DFT results

gamma-molybdenum monocarbide (MoC), external pressure of 10 GPa | PET-OMAD-S (machine-learned potential) | entropy at 298.15 K: 26.60 J/(mol K); vs expt.: MoC (phase not stated) at ambient pressure: standard entropy 36.7 J/(mol K) (298.15 K)
RaPb₂F₆ (Immm) | r2SCAN, harmonic, at constant volume | harmonic phonon specific heat C_ph at 298 K using the r2SCAN functional: 212.4 J/(mol K)
SbTeO₃F (P2₁) | a learned potential, harmonic, at constant volume, on a structure that the potential relaxed and DFT didn't | constant-volume heat capacity C_V at 298 K (MLIP, harmonic approximation): 120.0 J/(mol K)
CuAlPN₃ (C222₁) | PBEsol, quasi-harmonic to first order, at constant pressure, with the electrons' part, if any | molar heat capacity C_p at 300 K using the PBEsol functional: 95.4 J/(mol K)
B2 IrAl (Pm-3m) | GGA-PBEsol | mean coefficient of linear thermal expansion at T = 300 K: 7.706 ppm/°C | Grüneisen parameter at 300 K: 2.061 | C_p(300 K): 45.48 J/(mol K) | entropy at 298.15 K: 54.76 J/(mol K)
BaLaAl₂O₆ (P4/mmm) | r2SCAN, harmonic, at constant volume | harmonic phonon specific heat C_ph at 298 K using the r2SCAN functional: 197 J/(mol K)
Zn₂GeSiN₄ (Pc), element: Ge | a learned potential, harmonic, on a structure that the potential relaxed and DFT didn't | upper-to-lower edge frequency ratio of the lowest phonon band gap (machine-learning potential, 1 if no gap): 1.04 | vibrational zero-point energy calculated with a machine learning force field: 87.1 meV/atom | vibrational contribution to the entropy at T = 298 K (ML potential): 118.4 J/(mol K) | MLIP-predicted mean germanium phonon frequency: 293 cm^-1 | MLIP-predicted per-axis RMS thermal displacement of Ge atoms at 298 K: 0.052 Å
ordered Sc₀.₅Al₀.₅N (P3m1) | GGA-PBEsol | frequency of the lowest Γ-point optical mode (negative values denote imaginary frequencies): 207.4 cm^-1 | mean coefficient of linear thermal expansion at T = 300 K: 3.360 ppm/°C | Grüneisen parameter at 300 K: 0.688 | C_p(300 K): 34.56 J/(mol K) | entropy at 298.15 K: 28.14 J/(mol K)
Al₃PAs₂ (I-4m2) | PET-OMAD-S (machine-learned potential) | frequency of the lowest Γ-point optical mode (negative values denote imaginary frequencies): 83.05 cm^-1 | mean coefficient of linear thermal expansion at T = 300 K: 3.708 ppm/°C | Grüneisen parameter at 300 K: 0.490 | C_p(300 K): 130.50 J/(mol K) | entropy at 298.15 K: 156.54 J/(mol K)
SrB₆ (strontium boride) (Pm-3m) | GGA-PBEsol | frequency of the lowest Γ-point optical mode (negative values denote imaginary frequencies): 160.1 cm^-1 | mean coefficient of linear thermal expansion at T = 300 K: 4.711 ppm/°C | Grüneisen parameter at 300 K: 1.004 | C_p(300 K): 94.64 J/(mol K) | entropy at 298.15 K: 80.64 J/(mol K); vs expt.: linear thermal expansion coefficient 6.7 10⁻⁶/K (293 to 1073 K)
NaLiSO₄ (sodium lithium sulfate) (P-3) | a learned potential, harmonic, at constant volume, on a structure that the potential relaxed and DFT didn't | constant-volume heat capacity C_V at 298 K (MLIP, harmonic approximation): 116.2 J/(mol K)
Zr₃ICl₂ (C2/m) | PET-MAD, harmonic, at constant volume, on a structure that the potential relaxed and DFT didn't | constant-volume heat capacity C_V at 298 K (MLIP, harmonic approximation): 141.0 J/(mol K)
zircon-type yttrium(III) phosphate (YPO4) | r2SCAN, harmonic, at constant volume | harmonic phonon specific heat C_ph at 298 K using the r2SCAN functional: 98.4 J/(mol K); vs expt.: heat capacity 103.81 J/(mol K) (298 K)
BeNi (Pm-3m) | GGA-PBEsol | mean coefficient of linear thermal expansion at T = 300 K: 10.01 ppm/°C | Grüneisen parameter at 300 K: 1.563 | C_p(300 K): 39.96 J/(mol K) | entropy at 298.15 K: 36.54 J/(mol K)
SrHgPb (P6₃mc) | r2SCAN, quasi-harmonic to first order, at constant pressure | C_p(300 K) from r2SCAN: 77.7 J/(mol K)
KI (potassium iodide) (Fm-3m) | GGA-PBEsol | mean coefficient of linear thermal expansion at T = 300 K: 40.12 ppm/°C | Grüneisen parameter at 300 K: 1.591 | C_p(300 K): 52.08 J/(mol K) | entropy at 298.15 K: 106.02 J/(mol K); vs expt.: linear thermal expansion coefficient 40 10⁻⁶/K (300 K), Grüneisen parameter 1.47 (283 K), heat capacity 52.93 J/(mol K) (298 K), standard entropy 106.3 J/(mol K) (298.15 K, evaluated compilation)